Simulation summary

At the PET-OMAD-S (machine-learned potential) level, L21 HfCu₂Al shows an average volume per atom of 14 Å³ per atom. At the r2SCAN level, LuYSc₂O₆ (Pmc2₁) shows an average volume per atom of 12 Å³ per atom. In the lab, AgGaTe2 (I-42d) shows a volume of 29.51 Å³/atom (diffraction). According to PBEsol, chalcopyrite AgGaTe₂ has an average volume per atom of 30 Å³ per atom. At the HSE06+D3 level, Pb2TeI2 (R-3m) shows an average volume per atom of 37 Å³ per atom. According to r2SCAN+rVV10, BaPb₃Bi₄ (P4/mmm) has an average volume per atom of 32 Å³ per atom. At the HSE06 level, MgBe₂BP₂O₈(PO₄) (I4̄) shows an average volume per atom of 11 Å³ per atom. According to HSE06, Li3UO4 (I4/mmm) has an average volume per atom of 10 Å³ per atom. At the r2SCAN level, Ru₅Cu₂Al₇ (P4/mmm) (+1.6% biaxial strain in the (001) plane) shows an average volume per atom of 13 Å³ per atom. At the r2SCAN level, rhombohedral NaAsF6 (R-3) shows an average volume per atom of 14 Å³ per atom. According to LDA, TaSiC₂ (P3m1) has an average volume per atom of 12 Å³ per atom. Measurements on unstrained BaCu2Se2 (I4/mmm) find a volume of 21.52 Å³/atom (diffraction). According to MACE-MPA-0 (machine-learned potential), BaCu₂Se₂ (I4/mmm) (-1% biaxial strain in the (001) plane) has an average volume per atom of 22 Å³ per atom. According to r2SCAN+rVV10, Ac₄BiSb₃O₄ (Pm) has an average volume per atom of 26 Å³ per atom.